First-principles data

formula & symmetry & system & theory & remark & result & expt. \\
\hline
KN3 & P4/mmm & - & PBEsol, harmonic & - & lowest optical phonon at Γ (negative if imaginary) by PBEsol 83 cm⁻¹; highest phonon at Γ without the LO shift by PBEsol 2141 cm⁻¹; lowest phonon among the waves that double the cell (negative if imaginary) by PBEsol -13 cm⁻¹; top of the phonon spectrum by PBEsol 2216 cm⁻¹ & KN3 (I4/mcm): highest zone-centre phonon = 2002 cm⁻¹ (infrared) \\
Mg2SiO4 & Fd-3m & temperature: 300, bands: hse06, carriers: electrons, doping: 19 & derived from HSE06 and from r2SCAN's bands fitted to HSE06's (with spin-orbit coupling) & - & calculated band gap with spin-orbit coupling 6.99 eV & Mg2SiO4 (forsterite, Pnma): band gap = 8.4 eV (single crystal) \\
Cs3Na2In3Br12 & P-4m2 & - & r²SCAN & - & formation energy -1.5 eV per atom & - \\
GaZnON & Pmc2$_{1}$ & - & r²SCAN & - & volume 12 Å³ per atom & - \\
GdSeI & Pmmn & - & r2SCAN+rVV10 & - & largest atomic moment 6.99 μB; magnetisation 0.00 T; lead of parallel spins over the best other order -4 meV per magnetic atom & - \\
W$_{2}$SnSr$_{4}$O$_{12}$ & R$\bar{3}$ & - & r²SCAN & without LO-TO splitting & highest zone-center phonon frequency 873 cm⁻¹ & - \\
ScGaN2 & R3m & - & GGA-PBEsol & without LO-TO splitting & highest zone-center phonon frequency 640 cm⁻¹ & - \\
rock-salt NaBr & Fm-3m & at 4 GPa & HSE06@PBE & - & calculated smallest direct gap 5.834 eV & NaBr (Fm-3m) at ambient pressure: band gap = 7.1 eV \\
zinc-blende BP & F-43m & at 6 GPa & GW (G0W0@PBE) & - & calculated smallest direct gap 4.324 eV & BP (F-43m): smallest direct gap = 4.25 eV (film, photo- and electroreflectance) \\
CaF2 & Fm-3m & - & GW (G0W0@LDA) & - & calculated band gap 10.7 eV & band gap = 12.0 eV \\
MnNiS$_{2}$ & Pmma & - & r²SCAN & - & net magnetic moment 0.0 μB per atom & - \\
GaInSSe & R3m & two-dimensional (2D) nanosheet, 1-layer slab & PBE+D3(BJ) & - & cleavage energy 0.3 J/m² & - \\
AlScN$_{2}$ & P$\bar{4}$m2 & - & GGA-PBEsol & - & lowest optical phonon at the zone centre (negative if imaginary) 268.6 cm⁻¹; mean lattice thermal conductivity at 300 K 83.46 W/(m K); lattice thermal conductivity across the c axis at 300 K 96.88 W/(m K); lattice thermal conductivity along the c axis at 300 K 56.62 W/(m K); mean lattice thermal conductivity at 300 K with a single isotope of each element 83.52 W/(m K) & - \\
L12 In$_{3}$Y & - & - & GGA-PBEsol & - & resistivity at 300 K 13 μΩ cm & resistivity = 8 μΩ cm (single crystal, 295 K, four-wire resistance) \\
KCs$_{3}$Br$_{4}$ & Pm$\bar{3}$m & - & GGA-PBEsol & - & mean electron effective mass 0.38 electron masses & - \\
Au$_{3}$KAs$_{2}$ & P1 & NSP calculation & r²SCAN & - & density 7.20 g/cm³; cohesive energy 3.07 eV/atom & - \\
FeMn$_{3}$ & P6$_{3}$/mmc & NSP calculation & GGA-PBE & - & volume 11 Å³ per atom & - \\
beta-K2CO3 & C2/c & - & HSE06, of the electrons alone, at long wavelengths & - & birefringence 0.117; refractive index 1.482 & K2CO3 (monoclinic): refractive index = 1.531 (at 589 nm, single index listed) \\
ZnHgS$_{2}$ & P3m1 & - & GGA-PBE & - & shear modulus (Hill average) 21.51 GPa; Young's modulus (Hill average) 57.41 GPa; elastic constant C11 81.94 GPa; elastic constant C12 43.22 GPa & - \\
potassium tungstate & C2/m & - & r2SCAN+rVV10 & - & formation energy -2.4 eV per atom & formation enthalpy = -1581 kJ/mol \\
MgSrI$_{4}$ & P2/m & - & HSE06+D3 & - & net magnetic moment 0.0 μB per atom & - \\
Pt$_{3}$IrSi$_{4}$ & Pm & - & PET-OMAD-S (machine-learned potential) & - & shear modulus (Hill average) 78.18 GPa; Young's modulus (Hill average) 207.2 GPa; Poisson's ratio (Hill average) 0.325 & - \\
Ta4GeAs3 & P-6m2 & - & r²SCAN & - & bulk modulus 176 GPa & - \\
Cs$_{3}$BAs$_{2}$ & C2/c & - & r²SCAN & - & electronic permittivity by r2SCAN 4.47 & - \\